Calculated properties

According to HSE06 with spin–orbit coupling, ZnCd₂Se₃ [Imm2] has a undoped Seebeck coefficient with scattering by density of states (900 K) of -896 μV/K.
At the DFT-r2SCAN level, Y₆Si₂TeS₃ [C2/m] shows an absorption of a small sphere in water (400 to 700 nm) of 18 μm²/μm³ and an absorption of a small sphere in water (700 to 1350 nm) of 11 μm²/μm³.
According to DFT-r2SCAN, TaY₆O₁₂ [R3̄] has a cohesive energy with spin-orbit coupling of 7.14 eV/atom.
At the r2SCAN with spin–orbit coupling level, strontium monofluorophosphate [P2₁/c] shows a valence spin splitting of 0.00 meV, a valence spin splitting coefficient α of 0.00 eV Å, a conduction spin splitting of 0.00 meV and a conduction spin splitting coefficient α of 0.00 eV Å.
According to DFT-r2SCAN, GaAuCuSc [F4̄3m] has a bulk modulus of 121 GPa.
At the HSE06 with spin–orbit coupling level, the Zn₀.₃₇₅Mg₀.₆₂₅S₀.₁₈₇₅Te₀.₈₁₂₅/ZnTe heterojunction, (001) orientation, at the in-plane lattice constant of ZnTe shows an electron barrier from the first layer into the second of 0.217 eV, a hole barrier from the first layer into the second of -0.543 eV, a calculated first layer's gap of 2.315 eV and a calculated second layer's gap of 1.989 eV.
According to SG4, PbTiScNaO₆ [R3] (remark: doubtful) has a hole mass (harmonic mean over directions) of 1.781 m_e.
According to DFT-PBEsol, holmium polonide [I4/mmm] (biaxial ε∥ = +3%, (001) plane) has a volume of 33.9 Å³ per atom. Experiment gives unstrained HoPo (Fm-3m) a volume of 29.79 Å³/atom (diffraction).
At the DFT-r2SCAN level, Ir₃ZrHf₂ [Cmmm] shows a states at the Fermi level of 0.64 per eV per atom.
At the DFT-HSE06 level, Mn₂O₄H [Pmc2₁] shows a calculated least direct gap of 3.23 eV.
At the DFT-r2SCAN level, Ti3RhZn2 [P4mm] shows a resistivity times mean free path along worst axis of 138 ×10⁻¹⁶ Ω m².
According to DFT-r2SCAN, Pt₂ThSi₂ [P4/nmm] has a states at Fermi level with spin-orbit coupling of 0.32 per eV per atom.
According to r2SCAN with spin–orbit coupling, mobile electrons in barium carbonate [Pmmn] has a Seebeck coefficient at 900 K (doping 1e+18 per cm³) of -862 μV/K, a Seebeck coefficient at 900 K (doping 1e+19 per cm³) of -664 μV/K, a Seebeck coefficient at 900 K (doping 1e+20 per cm³) of -465 μV/K and a Seebeck coefficient at 900 K (doping 1e+21 per cm³) of -267 μV/K.
According to DFT-r2SCAN, Ag3HfF9 [Cc] has a field gradient Vzz (Hf) of 9.22 ×10²¹ V/m², a field gradient's asymmetry (Hf) of 0.22, a quadrupole coupling size (Hf) of 752 MHz and a highest NQR line (Hf) of 160 MHz.
At the B1WC level, silver gallium selenide [P4̄m2] (at the lattice parameters of AgAlSe₂) shows a calculated smallest direct gap of 0.874 eV. As measured, unstrained AgGaSe2 (I-42d) has a band gap of 1.7 eV (optical absorption edge).
According to r2SCAN+rVV10, Au₂BaAs₄ [Fddd] has a gap slope with pressure of 37.6 meV/GPa, a calculated gap slope with log volume of -1.50 eV, a calculated least direct gap slope with log volume of 0.11 eV and a hydrostatic bulk modulus of 39.9 GPa.